With PBEsol+D3(BJ), we obtain for InAl2C in P6_3/mmc (P = 4 GPa) a V/N of 13.8 Å3/atom. With PET-OMAD-S (machine-learned potential), we obtain for Hg2Cd2SeTe3 in Fmm2 a V/N of 32.9 Å3/atom. With r2SCAN, we obtain for SrZrGeO5 in C2/c a V/N of 14.2 Å3/atom. With PBEsol, we obtain for MoPt in Pmma (ε_[001] = -1%, uniaxial) a V/N of 14.8 Å3/atom. Calculations on CaLaSnSbO7 in Imma with r2SCAN yield a V/N of 13.3 Å3/atom. Calculations on Ag7CuAu in Cm with HSE06 yield a V/N of 17.1 Å3/atom. Calculations on Au2CuSn4 in C2/m (+1.5% biaxial strain in the (010) plane) with r2SCAN yield a V/N of 22.9 Å3/atom. Calculations on TlVF6 in R-3m with r2SCAN yield a V/N of 15.4 Å3/atom. Calculations on moganite (SiO2) with r2SCAN yield a V/N of 12.6 Å3/atom. In the lab, it shows a volume of 12.67 Å³/atom (298 K, diffraction). With r2SCAN, we obtain for Sr2Pt3Zn4Sn in P-4m2 a V/N of 20.3 Å3/atom. Calculations on Ti2CrPt9 in P4/mmm with r2SCAN yield a V/N of 15.0 Å3/atom. Calculations on KNaPuBr6 in P-31c with r2SCAN+U yield a V/N of 37.1 Å3/atom. Calculations on Sc4OsCu2Ga in R-3m with r2SCAN yield a V/N of 17.3 Å3/atom. Calculations on CoAgInBi in Pmn2_1 with r2SCAN yield a V/N of 20.5 Å3/atom. With PBEsol, we obtain for La4PtO8 in Cmmm a V/N of 14.1 Å3/atom. Calculations on L12 Ag3In with r2SCAN yield a V/N of 18.4 Å3/atom. As measured, Ag3In (Pm-3m) has a volume of 17.79 Å³/atom (diffraction). With r2SCAN+rVV10, we obtain for Ba3NbAs3O in Pnma a V/N of 31.6 Å3/atom. Calculations on CoAuSn6 in R-3 with HISS yield a V/N of 23.5 Å3/atom. Calculations on In5GaAl2N2P6 in Cm (+2% uniaxial strain along [001]) with GFN1-xTB (tight binding) yield a V/N of 22.4 Å3/atom. With r2SCAN, we obtain for YRh4Ge2 in Pnma a V/N of 15.5 Å3/atom. With SevenNet-l3i5 (machine-learned potential), we obtain for Fe3PtNi2 in Cmmm a V/N of 12.2 Å3/atom. Calculations on Mg3RhAu2 in P4/mmm with r2SCAN yield a V/N of 16.5 Å3/atom. With r2SCAN+rVV10, we obtain for C13H8AgF3N4O3S2 in P-1 a V/N of 11.0 Å3/atom. Calculations on BaZnOS in Cmcm with PBE0 yield a V/N of 19.6 Å3/atom. As measured, BaZnOS (Cmcm) has a volume of 19.47 Å³/atom (240 K, diffraction). With r2SCAN+SOC, we obtain for TaNbV3 in Cm a V/N of 15.2 Å3/atom. Calculations on Mn2ZnGaGe2 in Cmcm with MACE-MPA-0 (machine-learned potential) yield a V/N of 15.0 Å3/atom. With r2SCAN+D3(BJ), we obtain for CaPbF6 in R-3 a V/N of 12.3 Å3/atom. With PET-OMat-S (machine-learned potential), we obtain for Pt2Al in Pnma (biaxially strained by +1.5% in the (100) plane) a V/N of 15.2 Å3/atom. Calculations on Y6Ir2Sn in Immm with r2SCAN yield a V/N of 26.4 Å3/atom. Calculations on Ti4NbN5 in C2/m with r2SCAN yield a V/N of 9.7 Å3/atom. With mBEEF, we obtain for antiperovskite Ti3InN (biaxially strained by +1.2% in the (111) plane) a V/N of 14.6 Å3/atom. With r2SCAN+rVV10, we obtain for C10H10AuN2O2S8 in P2_1/c a V/N of 12.5 Å3/atom.